Simulation summary

compound & space group & experiment & functional & result \\
\hline
CuMnCl3 (copper manganese chloride) & #12 & - & r²SCAN+U+rVV10 & elastic shear modulus 13 GPa; Young's modulus E 35 GPa \\
intermetallic VMnIr6 & #187 & - & r²SCAN & elastic shear modulus 164 GPa; Young's modulus E 418 GPa; Poisson's ratio (μ) 0.28; density ρ 18.9 g/cm3; bulk modulus under hydrostatic loading 315 GPa; universal anisotropy index A^U 0.26 \\
intermetallic CaSc2Ga4 & #71 & - & r²SCAN & elastic shear modulus 37.9 GPa; Young's modulus E 94.9 GPa; Poisson's ratio (μ) 0.25; density ρ 4.67 g/cm3; bulk modulus under hydrostatic loading 56.2 GPa; universal anisotropy index A^U 3.5 \\
CdTiN2 (cadmium titanium nitride) & #33 & - & r²SCAN & elastic shear modulus 47 GPa; Young's modulus E 128 GPa \\
intermetallic NbIn2 & #123 & - & r²SCAN & elastic shear modulus 37.8 GPa; Young's modulus E 101 GPa; Poisson's ratio (μ) 0.33; density ρ 8.26 g/cm3; bulk modulus under hydrostatic loading 99.8 GPa; universal anisotropy index A^U 5.8 \\
Ag2SiS3 & P21/c & - & GGA-PBEsol & elastic shear modulus 15 GPa; Young's modulus E 42 GPa \\
intermetallic CaScSn2 & #38 & - & r²SCAN & elastic shear modulus 29.7 GPa; Young's modulus E 75.7 GPa; Poisson's ratio (μ) 0.27; density ρ 5.02 g/cm3; bulk modulus under hydrostatic loading 55.7 GPa; universal anisotropy index A^U 1.1 \\
AgPtO2 & P2/m & - & r²SCAN & elastic shear modulus 37 GPa; Young's modulus E 101 GPa \\
Ta4C2AsP & #187 & - & r²SCAN & elastic shear modulus 146 GPa; Young's modulus E 364 GPa; Poisson's ratio (μ) 0.25; density ρ 12.8 g/cm3; bulk modulus under hydrostatic loading 240 GPa; universal anisotropy index A^U 0.33 \\
BaCu2O3 (barium copper oxide) & #62 & - & r²SCAN+U & elastic shear modulus 24 GPa; Young's modulus E 65 GPa \\
BiGaWO6 (bismuth gallium tungsten oxide) & #163 & - & r²SCAN & elastic shear modulus 65.4 GPa; Young's modulus E 171 GPa; Poisson's ratio (μ) 0.31; density ρ 8.13 g/cm3; bulk modulus under hydrostatic loading 144 GPa; universal anisotropy index A^U 0.80 \\
SrBiGaO4 & Cmcm & - & r²SCAN & elastic shear modulus 25.6 GPa; Young's modulus E 69.6 GPa; Poisson's ratio (μ) 0.36; density ρ 6.41 g/cm3; bulk modulus under hydrostatic loading 76.3 GPa; universal anisotropy index A^U 3.2 \\
TiNbAlC (titanium niobium aluminum carbide) & #186 & TiNbAlC (alloy, P63/mmc): bulk modulus 183 GPa (synchrotron XRD in diamond anvil cell) & r²SCAN & elastic shear modulus 125 GPa; Young's modulus E 301 GPa; Poisson's ratio (μ) 0.20; density ρ 5.27 g/cm3; bulk modulus under hydrostatic loading 168 GPa; universal anisotropy index A^U 0.04 \\
intermetallic Rh8Ir & #139 & - & r²SCAN & elastic shear modulus 173 GPa; Young's modulus E 433 GPa; Poisson's ratio (μ) 0.25; density ρ 13.6 g/cm3; bulk modulus under hydrostatic loading 294 GPa; universal anisotropy index A^U 0.25 \\
intermetallic MgHfPtZn & #216 & - & r²SCAN & elastic shear modulus 47.3 GPa; Young's modulus E 127 GPa; Poisson's ratio (μ) 0.34; density ρ 11.4 g/cm3; bulk modulus under hydrostatic loading 134 GPa; universal anisotropy index A^U 1.8 \\
Mg3HgTe4 & I-42m & - & r²SCAN & elastic shear modulus 14 GPa; Young's modulus E 36 GPa \\